DFT results

## LaMg2Ge2 (P-3m1)
DFT (PBEsol) results
electron-phonon resistivity at 300 K: 21.2 uOhm cm

## NaY3Bi2Te2 (R-3m, No. 166)
r2SCAN+rVV10 results
mean atomic volume: 31.2 Å^3/atom

## BaFe2P2 (I4/mmm, No. 139)
DFT (PBEsol) results
mean atomic volume: 17.2 Å^3/atom
observed: volume 18.35 Å³/atom (diffraction)

## tetragonal Rb2TeI6 (P4/mnc, No. 128)
r2SCAN+rVV10 results
energy required to release solid I: 0.28 eV per atom
first-step mass loss due to I release: 47.9 %

## Ba2PbBi2 (Immm, No. 71)
PBEsol, Reuss's bound at 300 K results
PBEsol Reuss bulk modulus K_R at 300 K: 32.6 GPa

## TaW2Cu (F-43m, No. 216)
PBE+SOC results
heat of formation: 0.25 eV per atom

## Li3YF6 (R3, No. 146)
a switching path (energies and Berry phases in r2SCAN) results
ideal polarisation reversal field: 37.8 MV/cm

## Pb2Bi (P6_3/mmc, No. 194)
PET-OMAD-S (machine-learned potential) results
remark: without LO-TO splitting
highest phonon wavenumber at q = 0 (without LO–TO splitting): 77 cm-1

## HfTaTi2N4 (I-4m2, No. 119)
DFT (PBE) results
N(E) within ~0.2 eV of E_F: 0.435 states/eV per atom

## aluminum-doped 4H-SiC with a doping concentration of 10^17.9 cm⁻³, annealed at 1400 °C after growth at 1400 °C, an anion share of 1 and a hydrogen pressure of 10^−2.5 bar
VASP (PBEsol with hybrid band edges) results
remark: hydrogen from H2 or its compound with the anion, whichever gives it the lower chemical potential
log10 of the p-type carrier density in 1/cm³: 15.82
common logarithm of the compensating charge per cubic centimetre: 12.87
solid solubility as log10(atoms/cm³): 19.02
chemical potential excess over saturation: -0.693 eV

## vacancy-ordered double perovskite Cs2PdBr6 (Fm-3m, No. 225)
r2SCAN+rVV10 results
density ρ: 4.80 g/cm^3
energy relative to competing phases: -57 meV/atom
energy of cohesion: 2.85 eV per atom

## NbSiC2 (R3m, No. 160)
PET-OMAD-S (machine-learned potential) results
shear modulus (VRH average): 76.48 GPa
Hill-averaged Young's modulus: 203.1 GPa
elastic stiffness constant C11: 332.0 GPa
elastic stiffness constant C12: 104.7 GPa
elastic stiffness constant C13: 132.1 GPa
elastic stiffness constant C33: 370.9 GPa